Computed values

1. TaVH3 [Cmme], compare: mixture: PBEsol V_0 (PBEsol) 7.81 Å3/atom, E_form at the PBEsol level -0.213 eV per atom, PBEsol max. site moment 0.00 Bohr magnetons
2. Li7Rh [Pmna], compare: mixture: PBEsol V_0 (PBEsol) 15.63 Å3/atom, E_form at the PBEsol level 0.001 eV per atom
3. Cd2Pt2O7 [Fd-3m], compare: mixture: PBEsol V_0 (PBEsol) 11.66 Å3/atom, E_form at the PBEsol level -0.795 eV per atom
4. Si7B6O23 [Ima2], compare: mixture: PBEsol V_0 (PBEsol) 24.45 Å3/atom, E_form at the PBEsol level -2.647 eV per atom
5. beryllium aluminum oxide [Fd-3m], compare: structure: PBEsol V_0 (PBEsol) 8.17 Å3/atom, E_form at the PBEsol level -2.980 eV per atom; vs experimental value: BeAl2O4 (Pnma): volume 8.14 Å³/atom (diffraction); BeAl2O4 (orthorhombic, Pnma): formation enthalpy -2301.2 kJ/mol (298 K)
6. LaPt3 [Pm-3m], compare: elements: PBEsol V_0 (PBEsol) 18.10 Å3/atom, E_form at the PBEsol level -0.805 eV per atom; vs experimental value: volume 16.91 Å³/atom (diffraction)
7. K4TeI2 [P4122], compare: mixture: PBEsol V_0 (PBEsol) 54.07 Å3/atom, E_form at the PBEsol level -1.189 eV per atom
8. Zn(OH)2·2H2O [C2], compare: mixture: PBEsol V_0 (PBEsol) 7.85 Å3/atom, E_form at the PBEsol level -1.150 eV per atom
9. Sc2ZrIn [P4/mmm], compare: mixture: PBEsol V_0 (PBEsol) 21.73 Å3/atom, E_form at the PBEsol level -0.295 eV per atom, PBEsol max. site moment 0.00 Bohr magnetons
10. Li4MoO5 [P-1], compare: structure: PBEsol V_0 (PBEsol) 8.74 Å3/atom, E_form at the PBEsol level -2.171 eV per atom; vs experimental value: volume 8.91 Å³/atom (diffraction)
11. PdAl [P213], compare: mixture: PBEsol V_0 (PBEsol) 14.27 Å3/atom, E_form at the PBEsol level -0.936 eV per atom; vs experimental value: PdAl (phase not stated): formation enthalpy -180 kJ/mol
12. ScCo2B2 [I4/mmm], compare: mixture: PBEsol V_0 (PBEsol) 9.91 Å3/atom, E_form at the PBEsol level -0.683 eV per atom